First-principles data

crystal  symmetry  system  measured  functional  remark  calculated band gap [eV]
In2S3  C2/m  -  In2S3 (β, I41/amd): band gap = 2.0 eV (direct)  HSE06 hybrid DFT  -  1.80
antifluorite Mg2Ge  Fm-3m  -  band gap = 0.55 eV (polycrystal, thermal gap, extrapolated to 0 K)  optB88-vdW  -  0.24
C30H22Cl4CuN8O4  P-1  -  -  r²SCAN+rVV10  -  1.33
Pd6Ca2Ge  R-3m  -  -  HSE06 hybrid DFT  -  0.00
Ru2GdKO6  P4/mmm  -  -  DFT (PBEsol)  -  0.00
cubic diamond (C)  -  -  band gap = 5.4 eV (diamond, 0 K)  HSE06 hybrid DFT  -  5.31
YSe2  P4/nmm  -  -  HSEsol  -  0.00
MoO2  Pnma  -  -  HSE06 hybrid DFT  -  0.94
Si2HCl5  P21/c  -  -  r2SCAN meta-GGA  -  5.38
ZnMgTe2  P-4m2  -  -  mTASK  -  3.13
Ga6P5Sb  Cm  (010) facet, film 17.6 angstroms in thickness  -  mBEEF  -  0.74
wurtzite CdTe  P63mc  +1.5% biaxial strain in the (11-20) plane, other dimensions held  CdTe (P63mc): band gap = 1.47 eV (film, UV-Vis absorption)  PBEsol+SOC  -  0.18
WCaO4  Cmcm  -  -  r²SCAN0  -  7.33
GeCl2Br2  C2/c  pressure: 3 GPa  -  PBEsol+D3  -  2.45
TaNaO3  R3c  -  TaNaO3 (perovskite, Pnma): band gap = 4.0 eV (powder, diffuse reflectance)  QSGW  -  5.45
CsC4O2N2H3S  C2/m  -  -  r2SCAN meta-GGA  -  3.40
VCa2O4  I-42d  -  -  HSE06 hybrid DFT  -  2.84
Y2BC2  I4/mmm  -  -  r2SCAN meta-GGA  -  0.00
PuBr2  P63mc  -  -  HSE06 hybrid DFT  -  0.00
PtS2  R-3m  -  PtS2 (P-3m1): band gap = 0.95 eV (layer-type structure)  r²SCAN+D4  -  1.22
TaO  R-3m  -  -  r2SCAN meta-GGA  -  0.00
schneiderhöhnite (Fe4As5O13)  -  -  -  mBEEF  not the ground state; doubtful: the gap is so narrow that the bands may be crossed or inverted  0.03
Cd4ZnSSeTe3  Cm  lattice parameters set to Mg4ZnSSeTe3 values  -  HSE06 hybrid DFT  -  1.41
AlIn3N4  R-3m  -  -  HSE06 hybrid DFT  -  1.85
Ra2LuReO6  Fm-3m  -  -  HSE06 hybrid DFT  -  0.76
Li10Zn4O9  P42/nmc  +1% biaxial strain in the (001) plane  -  HSE06 hybrid DFT  -  4.09
MnLi3H7  Cm  -  -  HSE06 hybrid DFT  -  2.82
WHfSe4  P2/m  (001)-plane biaxial strain: +2.25%  -  HSE06 hybrid DFT  -  0.00
KNO2  Amm2  -  -  vdW-DF3-opt2  -  1.99
ZrGeTe4  Cmc21  -  optical gap = 0.5 eV (roughly, an indirect gap, at room temperature, from a Tauc plot, on bulk flakes)  r²SCANh  -  1.01
PmSCl  P21/c  -  -  r²SCAN+rVV10  4f levels left out  2.99
Bi5Sr8Sb  I-4  -  -  r²SCAN+rVV10  -  0.00